Calculated properties

| compound | symmetry | case | functional | result | measured |
|---|---|---|---|---|---|
| Al | Fm-3m | He migration by the interstitial mechanism, fcc | DFT (r2SCAN) | 3D migration energy barrier E$_m$ 0.12 eV | - |
| In2PS | I41/amd | - | DFT (r2SCAN) | average volume per atom 21 Å3/atom | - |
| Li$_2$VN$_2$ | P4$_2$/nmc | double counting: following, bands: r2scan, kelvin: 600 | r2SCAN+DMFT at 600 K, paramagnetic | DMFT bandgap E$_g$ in the PM phase 0.0 eV; DMFT long-time local moment along one axis in the paramagnetic state, maximum over sites 0.50 μ_B; largest DMFT instantaneous on-site magnetic moment (z component) 1.66 μ_B | - |
| CaNi3B2 | P6422 | - | DFT (r2SCAN) | ħω_p (intraband, unscreened) 1.88 eV; smallest eigenvalue of the unscreened plasma frequency tensor 1.58 eV; lowest plasmon frequency 14.98 eV; absorptance averaged over the solar spectrum in the opaque limit 45 %; luminous transmittance of a 10 nm thick film 25 %; bandwidth of hyperbolic dispersion 0.00 eV | - |
| CrGa4 | Im-3m | - | DFT (r2SCAN) | Cr 3d partial density of states at the Fermi level per eV per Cr atom 0.25; Ga 4s partial density of states at the Fermi level per eV per Ga atom 0.002; Ga 4p partial density of states at the Fermi level per eV per Ga atom 0.031 | - |
| YBCO6.5 (Ba$_4$Y$_2$Cu$_6$O$_{13}$) | Fmmm | - | r2SCAN shifted to the HSE06 gap | calculated absorption onset relative to the band gap 0.29 eV; energy at which direct absorption first reaches 10 per micrometre 2.80 eV; direct absorption coefficient at 589 nm 0.00 per μm; maximum theoretical PV efficiency for a 0.5-micrometer-thick absorber (direct absorption only) 11.6 % | - |
| lead hafnate (PbHfO$_3$) | C2/m | (1 1 0)-oriented surface, slab thickness = 14.9 Å | hybrid DFT (HSE06) | conduction band minimum below the vacuum level 2.0 eV | - |
| C$_5$H$_{10}$N$_2$NiO$_8$ | P-1 | at p = 2 GPa | rVV10 | average volume per atom 9 Å3/atom | C5H10N2NiO8 (P-1) at ambient pressure: volume 9.37 Å³/atom (200 K, diffraction) |